DFT results

According to PBEsol+DMFT, B20 NiSi has an electronic specific heat coefficient Cel/T of 1.370 mJ/(mol K²). Experimentally, NiSi (Pnma) has a Sommerfeld coefficient of 1.73 mJ/(mol K²). At the PBEsol+DMFT level, Hf4MoC2N3 [I4mm, tetragonal] shows an electronic specific heat coefficient Cel/T of 9.16 mJ/(mol K²). At the DFT-r2SCAN level, TiFe2Ni [P4/mmm, tetragonal] shows an energy above hull (E_hull) of 116 meV per atom, a cohesive energy (E_coh) of 4.82 eV per atom, an electronic DOS g(EF) of 0.81 per eV per atom, an unrenormalized Sommerfeld coefficient γ0 of 7.64 mJ/(mol K²) and a mass per unit volume of 7.43 g cm⁻³. According to r2SCAN+rVV10, rock salt LaP [Fm-3m, cubic] has an energy above hull (E_hull) of 0.0 meV per atom, a cohesive energy (E_coh) of 5.71 eV per atom, an electronic DOS g(EF) of 0.016 per eV per atom, an unrenormalized Sommerfeld coefficient γ0 of 0.08 mJ/(mol K²) and a mass per unit volume of 5.09 g cm⁻³. Measurements on LaP (Fm-3m) find a cohesive energy of 1050 kJ/mol (heats of formation), a Sommerfeld coefficient of 0.8 mJ/(mol K²) (specific heat) and a density of 5.22 g/cm³. According to PBEsol+DMFT, ZrFe2Sn [Fm-3m] has an electronic specific heat coefficient Cel/T of 1.360 mJ/(mol K²). At the r2SCAN+rVV10 level, InGaS3 [Cmc2_1, orthorhombic] shows a molar heat capacity at constant volume at 50 K of 30.0 J/(mol K), a molar heat capacity at constant volume at 100 K of 64.5 J/(mol K), a molar heat capacity at constant volume at 200 K of 100.5 J/(mol K), a molar heat capacity at constant volume at 298 K of 112.5 J/(mol K), a molar heat capacity at constant volume at 600 K of 121.5 J/(mol K) and a molar heat capacity at constant volume at 1000 K of 123.5 J/(mol K). According to r2SCAN+U, monoclinic Li2FeSiO4 [P2_1/c, monoclinic] has a molar heat capacity at constant volume at 50 K of 13.6 J/(mol K), a molar heat capacity at constant volume at 100 K of 44.0 J/(mol K), a molar heat capacity at constant volume at 200 K of 100.8 J/(mol K), a molar heat capacity at constant volume at 298 K of 136.0 J/(mol K), a molar heat capacity at constant volume at 600 K of 177.6 J/(mol K) and a molar heat capacity at constant volume at 1000 K of 191.2 J/(mol K). According to DFT-r2SCAN, Hf2ZrCo2Si3 [Cmcm, orthorhombic] has an energy above hull (E_hull) of 19 meV per atom, a cohesive energy (E_coh) of 6.06 eV per atom, an electronic DOS g(EF) of 0.52 per eV per atom, an unrenormalized Sommerfeld coefficient γ0 of 9.92 mJ/(mol K²), a mass per unit volume of 8.89 g cm⁻³ and an energy of formation including the spin-orbit interaction of -0.830 eV per atom.